Computed values

ZnCdSSe [Cm], at p = 0.5 GPa; r2SCAN; frequency of the lowest Γ-point optical mode (negative values denote imaginary frequencies): 40.39 cm⁻¹; average ε$_{∞}$: 5.880; mean long-wavelength refractive index: 2.425
Y$_{3}$Ru$_{2}$Ge$_{3}$ [Cmcm]; r2SCAN; ω$_{p}$: 2.16 eV; root-mean-square Fermi velocity: 3.02 ×10⁵ m/s; ρ$_{0λ}$ product: 34.0 ×10⁻¹⁶ Ω m²; minimum unscreened plasma frequency: 1.72 eV; largest intraband plasma frequency: 2.79 eV; ρλ product along the best axis: 21.8 ×10⁻¹⁶ Ω m²
Mo$_{3}$P (trimolybdenum phosphide) [I-42m]; r2SCAN; unscreened Drude plasma energy: 2.64 eV; lowest principal unscreened plasma frequency: 2.44 eV; localised surface plasmon Q factor (−ε$_{1}$/ε$_{2}$) for 633 nm light: 0.05; solar absorptance of an opaque sample: 35 %; visible light transmittance of a 10 nm film: 13 %; mean imaginary part of the interband dielectric function from 800 to 2500 nm: 66
CoIrPt$_{6}$ [I4/mmm]; r2SCAN; bulk elastic modulus: 271 GPa
Ti$_{5}$Ge$_{2}$Bi [I4/mcm]; r2SCAN; L*: 74; colour parameter a*: 1; b* coordinate in CIELAB colour space: 3; chroma C*: 3
tolbachite (CuCl2) [C2/m]; rev-vdW-DF2; mean density of states in a window of roughly ±0.2 eV centred on E$_{F}$: 0.430 states/eV per atom; average v$_{F}$: 1.684 10⁵ m/s; spin polarization around the Fermi energy: -6.70 %; largest local spin magnetic moment μ$_{spin}$: 0.450 Bohr magnetons [measured: ordered moment 0.5 μB (for Cu, at 2 K, by neutron diffraction, on a powder)]
AlNbO$_{4}$ (aluminum orthoniobate) [P2$_{1}$2$_{1}$2]; r2SCAN; frequency of the lowest Γ-point optical mode (negative values denote imaginary frequencies): 132.0 cm⁻¹; mean κ$_{lat}$ (T = 300 K): 5.684 W/mK; directionally averaged lattice thermal conductivity at 300 K without isotope scattering: 5.685 W/mK [measured: AlNbO4 (C2/m): thermal conductivity 2 W/(m K) (polycrystal, 90.6% dense, 298 K, laser flash with DSC heat capacity)]
BaIrGe(100) slab [P4/nmm], 10.5 Å slab; HSE06; calculated VBM–CBM gap: 0.00 eV
Tl$_{4}$La$_{3}$InS$_{8}$ [R-3m]; r²SCAN+rVV10; first-neighbor distance r(In–S): 2.73 angstrom; first-neighbor distance r(La–S): 2.86 angstrom; first-neighbor distance r(Tl–S): 3.20 angstrom
SnBiP$_{2}$ [R-3m]; r2SCAN; V$_{zz}$(Sn): 1.02 ×10²¹ V/m²; asymmetry parameter of the electric field gradient at Sn: 0.00; V$_{zz}$(Bi): -2.01 ×10²¹ V/m²; asymmetry parameter of the electric field gradient at Bi: 0.00; modulus of the bismuth nuclear quadrupole coupling e²Qq/h: 20.6 MHz; max. NQR freq. (Bi): 3.43 MHz
Ca$_{2}$AgSbS$_{4}$ [Imma], Imma configuration, 46% heteroatomic pairs; r2SCAN; calculated VBM–CBM gap: 1.49 eV
V$_{2}$C (vanadium hemicarbide) [P-3m1], C(1s) photoemission peak, reference: graphite, in space group 194; r2SCAN; core-level binding energy referenced to the Fermi level: 282.22 eV; BE shift: -2.18 eV; core-level shift excluding final-state screening: -1.05 eV; final-state contribution to the core-level shift: -1.13 eV